cubic perovskite KMgF3, 600 K by DFT-r2SCAN -> cubic-to-harmonic force ratio in percent at classical thermal displacements 24, four-phonon percentage of the total scattering rate of heat-carrying phonons 30, coherence contribution to lattice thermal conductivity in percent 16
Si2TeS3 in #5, temperature: 300 by Boltzmann equation in r2SCAN+rVV10 -> mean phonon thermal conductivity κph at room temperature calculated using r2SCAN with van der Waals corrections 8.2 W m⁻¹ K⁻¹, κ_lat along the lowest-conductivity axis (T = 300 K, BTE, r²SCAN) 6.62 W m⁻¹ K⁻¹, max/min LTC anisotropy at room temperature (DFT-r2SCAN + BTE) 1.61, r2SCAN Boltzmann-equation mean phonon linewidth relative to frequency at room temperature 0.71 %, r2SCAN BTE coherent share of κ_lat at room temperature 0.59 %
Zr2TiNi4Sb4 in #121, n-type conduction by HSE06 with spin–orbit coupling -> thermoelectric power at 900 K and a carrier density of 1e+18 cm⁻³ -131 μV K⁻¹, thermoelectric power at 900 K and a carrier density of 1e+19 cm⁻³ -421 μV K⁻¹, thermoelectric power at 900 K and a carrier density of 1e+20 cm⁻³ -302 μV K⁻¹, thermoelectric power at 900 K and a carrier density of 1e+21 cm⁻³ -136 μV K⁻¹
Ba2Rh2Zn in #71 by DFT (LDA) -> volume 23 Å³/atom
TaS5 in #11 by r2SCAN+rVV10 -> elastic modulus c44 3.2 GPa, elastic modulus c55 12.4 GPa, elastic modulus c66 36.0 GPa, elastic modulus c15 -0.7 GPa, elastic modulus c25 0.5 GPa, elastic modulus c35 0.0 GPa
langbeinite-type K2Zn2Be3F12 by r2SCAN shifted to the HSE06 gap -> long-wavelength refractive index 1.38, high-frequency dielectric constant ε∞ 1.91, refractive index n (λ = 589 nm) 1.39, Abbe coefficient 120, absorption threshold for vertical transitions at α = 1 μm⁻¹ 9.09 eV, theoretical absorption threshold measured from the band-gap energy 0.85 eV
Li2CaSnF8 in I-4 by DFT-r2SCAN -> r2SCAN band gap without spin-orbit coupling 5.78 eV
C10H18N8O14U in P-1 by r2SCAN+rVV10 shifted to the HSE06 gap -> absorption threshold for vertical transitions at α = 1 μm⁻¹ 3.80 eV, theoretical absorption threshold measured from the band-gap energy 0.15 eV, absorption threshold for vertical transitions at α = 10 μm⁻¹ 5.04 eV, α_direct at λ = 589 nm 0.00 per μm, ideal solar cell efficiency η (thickness L = 0.5 μm, direct absorption) 0.2 %
ErOsB2 in #62 by DFT-r2SCAN -> electronic density of states N(EF) with SO coupling 0.31 per eV per atom
HfAuIn in I4/mmm by DFT-r2SCAN -> interband imaginary permittivity ε″ at 3 eV 20, interband imaginary permittivity ε″ at 5 eV 5.4
Ac2Zr2O7 in Fd-3m, at 600 K by DFT-r2SCAN -> 50% thermal conductivity accumulation frequency 58 cm⁻¹, 90% thermal conductivity accumulation frequency 263 cm⁻¹
AuNi2InSn4 in #164 by DFT-HSE06 -> volume 21 Å³/atom
YMoN3 in Ama2 by r2SCAN with spin–orbit coupling (remark: The undoped crystal's own electrons and holes change the coefficient by 10 μV/K or more up to 10¹⁸ per cm³ at 900 K, and the second set's often at heavier doping and lower temperature too. Those values hang on the gap, and on giving electrons and holes the same relaxation time. r2SCAN usually makes a gap too narrow. HSE06 gives these bands a gap of 1.98 eV) -> undoped Seebeck coefficient α at 600 K (scattering rate ∝ DOS) -808 μV K⁻¹, undoped Seebeck coefficient α at 900 K (scattering rate ∝ DOS) -586 μV K⁻¹
YWN3 in #33 by r2SCANh -> high-frequency dielectric constant ε∞ 9.99, min. optical phonon freq. (Γ point) 83 cm⁻¹, ω_max(Γ) with LO–TO splitting 991 cm⁻¹
SrNi2In2 in I4/mmm by DFT-HSE06 -> minimum optical phonon frequency ω_min at the Γ point (imaginary modes negative) 90.28 cm⁻¹
C10H4Cl2N4Se4 in #14 by B3PW91 -> theoretical Eg (direct) 2.597 eV
N in #15, at a pressure of 6 GPa by DD-r2SCANH -> theoretical Eg (direct) 12.72 eV [measured: N2 (Pa-3): optical gap = 8.5 eV (film, 6 K, VUV absorption)]
C18H13N5 in #2 by r2SCAN with spin–orbit coupling -> electronic band gap at the r2SCAN+SOC level 0.88 eV
Ba3Mg3Al8 in #71 by DFT-r2SCAN (remark: metallic, and in good metals electrons carry most of the heat) -> B/G 1.25, longitudinal sound velocity 5.26 km s⁻¹, transverse sound velocity 3.27 km s⁻¹, average speed of sound 3.60 km s⁻¹, Debye temperature (ΘD) 365 K, κ_min 0.76 W m⁻¹ K⁻¹
SrBi2As2 in #166 by r2SCAN+rVV10 -> unscreened Drude plasma energy 3.97 eV, smallest principal value of unscreened ħω_p 1.43 eV, lowest plasmon energy ħω_pl 13.75 eV, fraction of incident sunlight absorbed by an opaque specimen 49 %, fraction of daylight transmitted by a 10-nm-thick film 26 %, spectral width of the hyperbolic regime 0.00 eV
Mo2IrSi3 in #123, +3% equibiaxial strain in (110), other strain components zero by DFT-r2SCAN -> minimum optical phonon frequency ω_min at the Γ point (imaginary modes negative) -29.24 cm⁻¹
Na2Pd3Si in #166 by DFT-r2SCAN -> density of electronic states at εF 0.38 per eV per atom
RaAc2PtO5 in #127, 600 K by DFT-r2SCAN -> 50% thermal conductivity accumulation frequency at 100 nm grain size 80 cm⁻¹, 90% thermal conductivity accumulation frequency at 100 nm grain size 316 cm⁻¹
Co2CuAl3 in #65 by HSE12s -> minimum optical phonon frequency ω_min at the Γ point (imaginary modes negative) 89.93 cm⁻¹
Sr2LaYS4 in P2/m by r2SCAN+rVV10 -> resistivity–mean free path product along the worst axis 24.6 ×10⁻¹⁶ Ω m²
chalcopyrite AgAlSe2 by DFT-r2SCAN -> G-modulus 18 GPa, E 48 GPa
CdHgSTe in #156, +1.5% biaxial strain parallel to (11-20) by DFT-r2SCAN -> strain energy 2.648 meV/atom, half-trace of the in-plane stress tensor (compression negative) 1.029 GPa
Rb3ScF6 in #225 by DFT-HSE06 -> theoretical band gap 8.3 eV
CdPb2Se3 in #164 by rMS-RPBEl -> reciprocal of the direction-averaged inverse hole effective mass 0.375 m_0
MoFeNi2 in #139 by DFT-r2SCAN -> optical dielectric constant (real part, 633 nm) 7.9, imaginary permittivity ε″ at 633 nm 33
Li16Nb2ON8 in #148 by DFT-r2SCAN -> lithium phonon band centre 425 cm⁻¹, niobium phonon band centre 274 cm⁻¹, oxygen phonon band centre 365 cm⁻¹, nitrogen phonon band centre 468 cm⁻¹
La3Mg3PtAu2 in P-62m by DFT-r2SCAN -> absorption cross section per unit volume of a small sphere in water from 400 to 700 nm 27 μm²/μm³, absorption cross section per unit volume of a small sphere in water from 700 to 1350 nm 6.0 μm²/μm³